Calculated properties

With r²SCAN, we obtain for BeAl2B2 in Cmmm a bulk modulus B of 157 GPa. Calculations on a nitrogen-on-gallium antisite defect in ordered Ga0.75Al0.25N in Cm (site 2a: 0 0 0) with r2SCAN with HSE06 band edges yield a double donor level (2+/+) above Ev of 0.61 eV, a double donor level (2+/+) below Ec of 3.12 eV, a donor level (+/0) above Ev of 1.93 eV, a donor level (+/0) below Ec of 1.80 eV, an acceptor level (0/−) above Ev of 2.50 eV and an acceptor level (0/−) below Ec of 1.23 eV. With r2SCAN+rVV10, we obtain for rhombohedral AlF3 (10-11) grown on hexagonal WSe2 (0001) a work of separation of 0.167 J/m², a minimum atom–atom distance between film and substrate of 3.03 Å and an interface dipole Δ of 0.143 eV. With HSE06, we obtain for fresnoite (Ba2TiSi2O8) an electronic contribution to the dielectric constant of 3.03, a refractive index of 1.74, a birefringence magnitude of 0.017, a below-gap reflectance of 0.073 and an electronic polarisability of 18.3 Å³ per formula unit. Measurements on it find a refractive index of 1.775 (fresnoite) and a size of the birefringence of 0.01 (fresnoite, single crystal, at 589 nm, synthetic). Calculations on B3 magnesium telluride (-1% (111) biaxial strain) with LMBJ yield a computed Eg (direct) of 3.445 eV. As measured, unstrained MgTe (F-43m) has a band gap of 3.5 eV (quoted in the Experimental column of Table 1). Calculations on Ag2HgSiSe4 in I-42m with r2SCAN+rVV10 yield an electron DOS mass mde of 0.084 m0, a NC (300 K) of 6.1e+17 cm^-3, an E_CB2 − E_CB1 of 2.20 eV, a mh* of 0.89 m0, a hole DOS effective mass of 2.6 m0 and an effective density of states in the valence band at 300 K of 1e+20 cm^-3. With r2SCAN+U, we obtain for K2CrPu3O12 in Cm an energy above the convex hull of 231 meV atom⁻¹ and a density of 5.68 g/cc. With r²SCAN, we obtain for MoRu7 in P-6m2 a plasma energy ħω_p of 6.09 eV, an rms Fermi velocity ⟨v_F²⟩^(1/2) of 4.97 ×10⁵ m/s, a λ × ρ0 of 7.60 ×10⁻¹⁶ Ω m², a min. plasma freq. of 5.89 eV, a highest plasma frequency ωp in any direction of 6.46 eV and a ρ × λ (best axis) of 6.30 ×10⁻¹⁶ Ω m². With r²SCAN, we obtain for YRhPdAu in Pmmm an EFG tensor eigenvalue Vzz for Y of -1.02 ×10²¹ V/m², an Y quadrupolar asymmetry parameter ηQ of 0.21, an EFG tensor eigenvalue Vzz for Rh of -6.12 ×10²¹ V/m², a Rh quadrupolar asymmetry parameter ηQ of 0.20, an EFG tensor eigenvalue Vzz for Pd of -8.61 ×10²¹ V/m² and a Pd quadrupolar asymmetry parameter ηQ of 0.11. With r²SCAN, we obtain for Ti3Nb2Sn in Cmmm an elastic constant C44 of 60.4 GPa, an elastic constant C55 of 80.9 GPa and an elastic constant C66 of 53.5 GPa. With r2SCAN, of the electrons alone, at long wavelengths, we obtain for AlTaO4 in Cmmm a birefringence magnitude of 0.297 and a refractive index of 2.067. Calculations on a sulfur substitutional on nitrogen in Ba2VN3 in Cmce (8f site, fractional coordinates 0, 0.1, 0.37) with r2SCAN with HSE06 band edges (remark: further charges may be stable) yield a number of unpaired electrons per defect of charge +1 of 0.00 and a number of unpaired electrons per defect of charge 0 of 1. With HSE06+SOC, we obtain for n-type conduction in TlHg5Cl11 in C2/m a Seebeck coefficient (1e+18 cm⁻³ doping, 900 K) of -589 μV K⁻¹, a Seebeck coefficient (1e+19 cm⁻³ doping, 900 K) of -392 μV K⁻¹ and a Seebeck coefficient (1e+20 cm⁻³ doping, 900 K) of -202 μV K⁻¹. With HSE06+D3(BJ), we obtain for a 2D sheet of Zr2TaS6 in C2/m (2 monolayers) a computed bandgap energy of 0.00 eV. With r2SCAN+rVV10, we obtain for RbGdTeS in R3m an EFG tensor eigenvalue Vzz for Rb of -4.68 ×10²¹ V/m², a Rb quadrupolar asymmetry parameter ηQ of 0.00, a Rb quadrupolar coupling constant CQ (absolute value) of 15.1 MHz, a highest ν_NQR(Rb) of 7.56 MHz, an EFG tensor eigenvalue Vzz for Gd of 4.15 ×10²¹ V/m² and a Gd quadrupolar asymmetry parameter ηQ of 0.00. With r²SCAN, we obtain for BaGe2P2 in P42mc (at T = 600 K) an ω at 50% κph accumulation (100 nm grains) of 38 cm-1 and an ω at 90% κph accumulation (100 nm grains) of 108 cm-1. With r²SCAN, we obtain for Y2Ir in Pnma a cell volume per atom of 24.5 Å³ per atom. With r2SCAN+rVV10, we obtain for PbTcBr6 in C2/m a magnitude of ms(Tc) with SOC of 2.13 μB. Calculations on Bi4MgTe7 in P-3m1 with r2SCAN+rVV10 yield a vibrational Helmholtz free energy at 50 K of 15 meV atom⁻¹, a vibrational Helmholtz free energy at 100 K of 6 meV atom⁻¹, a vibrational Helmholtz free energy at 200 K of -27 meV atom⁻¹, a vibrational Helmholtz free energy at 298 K of -71 meV atom⁻¹, a vibrational Helmholtz free energy at 600 K of -253 meV atom⁻¹ and a vibrational Helmholtz free energy at 1000 K of -554 meV atom⁻¹. With r²SCAN, we obtain for Sc4Nb2Ge3C3 in C2/c a 2p orbital population per C atom (occupied states) of 3.3 and a DOS-weighted average of E − EF over occupied C 2p states of -3.14 eV. Calculations on Ru2Pt in I4/mmm with r²SCAN yield a bulk modulus B of 306 GPa. With r2SCAN+SOC, we obtain for n-type conduction in matsubaraite (Sr4Ti5Si4O22) in C2/m a maximum PF/τ at 300 K of 5.2 ×10¹⁰ W/(m K² s), a maximum PF/τ at 600 K of 9.7 ×10¹⁰ W/(m K² s) and a maximum PF/τ at 900 K of 13 ×10¹⁰ W/(m K² s). With LDA, we obtain for Ba2Ni2Pd2Sb3 in I-4m2 a computed bandgap energy of 0.00 eV. With HSE06, we obtain for B5AlP5As in P3m1 a computed bandgap energy of 0.47 eV.